Simulation summary

At the r²SCAN level, an isolated In solute atom in cubic Ti3W (space group Fm-3m, No. 225) (remark: it replaces W) shows a dissolution energy at saturation of -0.75 eV and a volume change of 9.2 Å³ per solute atom.
At the r2SCAN shifted to the HSE06 gap level, KLi6SbO6 (space group R-3m) shows a long-wavelength limit of the optical refractive index n∞ of 1.71, a high-frequency dielectric constant ε∞ of 2.91, a RI at 589 nm of 1.73, a long-wavelength birefringence of 0.025, an optical anisotropy Δn (589 nm) of 0.026 and an Abbe no. of 50.
At the r²SCAN level, Fr2RbYbF6 (space group Fm-3m) shows an absolute value of the spin moment μS at the Yb site (SOC included) of 0.89 μB and a net spin moment with SOC of 0.92 μB per formula unit.
At the r²SCAN level, Y2CuB4O10 (space group P21/c) shows a formation energy from the elements of -2.84 eV per atom.
At the HSE level, rhombohedral B4C (0001) (outermost layer half a layer of C, subsurface 3 B, from the bulk band edges) shows an E_vac − E_CBM of 4.15 eV.
At the r²SCAN level, rhombohedral Ca3Ag2Al7 (space group R-3m, No. 166) shows a largest phonon frequency in the Brillouin zone of 365 1/cm, a phonon band center of 189 1/cm, a Debye characteristic temperature from the first moment of the phonon spectrum of 363 K, a largest frequency gap in the phonon band structure of 0 1/cm, a zero-point vibrational energy of 35.2 meV per atom and a specific isochoric heat capacity cv at T = 298 K of 0.528 J/g·K.
At the r2SCAN+rVV10 level, NiAs-type FeS shows a V/N of 14.8 Å^3/atom. In experiments on FeS (P63/mmc), the volume is 14.47 Å³/atom (diffraction).
According to r2SCAN+rVV10, hexagonal CmHBr2 (space group P63/mmc, No. 194) has a specific isochoric heat capacity cv at T = 298 K of 0.190 J/g·K.
At the r2SCAN+rVV10 level, orthorhombic ordered Sr0.25Ca0.75Te (2 0 1) (space group Cmmm, No. 65) (outermost layer SrCa3Te4, subsurface SrCa3Te4, from the bulk band edges) shows a surface IP of 4.70 eV.
At the r²SCAN level, tetragonal Y2VO4(AsO4) (space group I-4m2, No. 119) shows an effective mass of electrons of 2.50 m₀.
According to r²SCAN, monoclinic Pd8Sb2Se (space group C2/m, No. 12) has a mean ε2 over 800–2500 nm (interband only, no Drude term) of 40.
At the r²SCAN level, cubic Ca2Rh2O7 (space group Fd-3m, No. 227) shows an ε″ (interband, 3 eV) of 5.5 and an ε″ (interband, 5 eV) of 4.4.
At the r2SCAN+rVV10 level, cubic Fr2LiEuI6 (space group Fm-3m, No. 225) shows a local magnetic moment on Eu of 6.46 μB and a local magnetic moment on I of -0.06 μB.
According to r2SCAN+U, orthorhombic CaBiMn2O6 (space group Pmn21, No. 31) has a Bi NQCC (absolute value) of 130 MHz, a highest Bi NQR frequency of 21.7 MHz, a principal component of the electric field gradient at the manganese site of 0.38 ×10²¹ V/m², a η of the EFG at Mn of 0.62, a Mn NQCC (absolute value) of 3.06 MHz and a highest Mn NQR frequency of 0.863 MHz.
At the r2SCAN+rVV10 with HSE06 band edges level, carbon on the arsenic site in zincblende InAs shows an E(0/-) - E_VBM of 0.02 eV and an E_CBM - E(0/-) of 0.40 eV.
According to GGA-PBEsol, Ta8Ru3Cu5 (space group P4mm) has a K0 of 225 GPa.